Calculated properties

Compound, Space group, System, Functional, Remark, Result, experiment
TiRu7, Fm-3m, -, GFN1-xTB (tight binding), -, shear modulus (Hill average) 131.6 GPa; Young's modulus (Hill average) 321.9 GPa; elastic constant C11 308.6 GPa; elastic constant C12 136.5 GPa; elastic constant C44 174.9 GPa; Poisson's ratio (Hill average) 0.223, -
LaAgOTe, P4/nmm, -, r2SCAN, without LO-TO splitting, top optical phonon 406 cm⁻¹, -
Mg3Rh, Pmmn, -, r2SCAN, -, volume 17.3 Å³ per atom, Mg3Rh (P63cm): volume = 18.62 Å³/atom (diffraction)
monoclinic NaCs₂As₇, P2₁/c, -, r2SCAN+rVV10, -, field gradient Vzz (Na) 0.83 ×10²¹ V/m²; field gradient's asymmetry (Na) 0.40; quadrupole coupling size (Na) 2.07 MHz; highest NQR line (Na) 1.07 MHz, -
orthorhombic AlInZnO₄, Cmcm, In-site Mg, r2SCAN with HSE06 band edges, further charges may be stable, transition level above valence band (0/-1) 1.19 eV; transition level below conduction band (0/-1) 2.15 eV, -
tetragonal La₄CaN₄, I4/m, -, r2SCAN+rVV10, -, volume 20.1 Å³ per atom, -
monoclinic TiBa₂Se₄, P2₁/m, temp. 600 K, r2SCAN+rVV10, -, frequency below which heat is carried in 100 nm grains (50%) 30 cm-1; frequency below which heat is carried in 100 nm grains (90%) 109 cm-1, -
monoclinic TaMn₂S₆, C2/m, "(101̄) slab, terminated by 2 S over 4 S", r2SCAN+rVV10, -, surface energy 0.16 J/m², -
defect chalcopyrite Ga₂MnS₄, -, "(102) slab, terminated by S over MnGa₂S₃, from the bulk band edges", HSE06, -, surface ionization energy 7.08 eV, -
"melt-quenched amorphous Te-Ge-Si-Sb (22 at.% Ge, 9 at.% Si and 5 at.% Sb, balance Te)", -, -, r2SCAN, a learned potential made the glass, static dielectric constant 28.176, -
W2MoS4Te2, Cm, -2% uniaxial strain along [010], r2SCAN+D3(BJ), -, longest distance from Te to its first shell of neighbours 2.724 Å; mean transverse strain 0.423 %, -
orthorhombic Mo₃Ta₂O₁₄, Pmn2₁, -, "a learned potential, harmonic, on a structure that the potential relaxed and DFT didn't", -, "lowest optical phonon at Γ (negative if imaginary) by a learned potential 24 cm⁻¹; highest phonon at Γ without the LO shift by a learned potential 996 cm⁻¹; lowest phonon among the waves that double the cell (negative if imaginary) by a learned potential -68 cm⁻¹; most imaginary phonon (negative, or 0 if there is none) by a learned potential -68 cm⁻¹; top of the phonon spectrum by a learned potential 1054 cm⁻¹", -
monoclinic Nb₈FeMn₃O₂₄, P2, -, HSE06, -, computed band gap 2.56 eV, -
monoclinic AcHF₁₀B₂, P2₁/m, -, r2SCAN, -, computed least direct gap with spin-orbit coupling 8.70 eV, -
LaCuMgTe3, P21/m, -, r2SCAN+rVV10, -, shear modulus 24.6 GPa; Young's modulus 62.9 GPa; Poisson ratio 0.28; density 6.04 g/cm³; hydrostatic bulk modulus 46.2 GPa; universal anisotropy index 0.57, -
rhombohedral ZnCuRhBa, R3m, -, r2SCAN, -, mean Bader charge (Ba) 1.19 e; mean Bader charge (Rh) -0.96 e; mean Bader charge (Cu) -0.26 e; mean Bader charge (Zn) 0.03 e, -